Computed values

Q: What does DFT-PBEsol give for Rb₂TaSbO₆ (No. 12)?
A: The atomic volume is 16.6 Å3/atom.

Task: estimate the r2SCAN+U result for CoMoO(PO4) (C2/c).
Answer: mass density 4.68 g/cc and ΔE vs. competing phases 9 meV/atom

Q: What does r2SCAN+rVV10 give for RbCu₃P (No. 129)?
A: The mass density is 4.53 g/cc, the ΔE vs. competing phases is 86 meV/atom, the cohesion energy is 3.50 eV atom⁻¹ and the DOS at the Fermi level is 0.54 per eV per atom.

Task: estimate the DFT-r2SCAN result for VMnFe₃Al₃ (No. 129).
Answer: atomic volume 11.8 Å3/atom

Task: estimate the DFT (LDA) result for zinc-blende ZnS (No. 216) (uniaxial strain ∥ [001]: +3%, transverse dimensions constant).
Answer: effective mass of electrons 0.16 m_e
Experiment gives unstrained ZnS (zincblende, F-43m) an electron mass of 0.3 m_e (298 K).

Q: What does DFT-PBE give for diamond cubic Si (Fd-3m)?
A: The magnetization M is 0.00 μ_B/atom.

Task: estimate the DFT-r2SCAN result for PdPBr (Cmcm).
Answer: area-normalized exfoliation energy 4.8 meV/Å^2

Q: What does VASP (PBEsol with hybrid band edges) give for BAs containing 10^19 Be atoms/cm³, grown at 900 °C and anion richness 0.5 (0 = anion-poor, 1 = anion-rich)?
A: The common logarithm of the number of holes per cubic centimeter is 19.00, the log10 of the solubility limit in cm⁻³ is 19.22 and the supersaturation in energy terms is -0.105 eV.

Q: What does DFT-r2SCAN give for BaCuN (No. 15)?
A: The magnetization M is 0.00 μ_B/atom.

Task: estimate the MACE-MPA-0+D3(BJ) (machine-learned potential) result for a freestanding sheet of Sb₂Se₂Te (No. 166) (1-layer-thick film).
Answer: energy of cleavage 0.43 J/m2

Q: What does DFT-HSE06 give for Cs₄KF₅ (No. 166)?
A: The magnetization M is 0.00 μ_B/atom.

Task: estimate the r2SCAN+rVV10 result for MgSnF4 (P-1).
Answer: magnetization M 0.00 μ_B/atom

Q: What does DFT-PBEsol give for w-BN (P63mc) (remark: without LO-TO splitting)?
A: The highest-frequency Γ mode without LO–TO splitting is 1116 cm-1.
Measurements on BN (hexagonal, AA' stacking, P63/mmc) find a highest zone-centre phonon of 1367 cm⁻¹ (infrared spectroscopy).

Q: What does r2SCAN+rVV10 give for SnNbCl₇ (No. 8)?
A: The calculated Kane energy E_P of the lowest direct interband transition is 0.07 eV.

Task: estimate the DFT-r2SCAN result for NaRhIrSb₂ (No. 129).
Answer: mass density 8.09 g/cc, ΔE vs. competing phases 94 meV/atom, cohesion energy 4.10 eV atom⁻¹ and DOS at the Fermi level 0.34 per eV per atom

Q: What does linear response in PBEsol give for BaMo₂P₂ (No. 71)?
A: The λ is 0.28.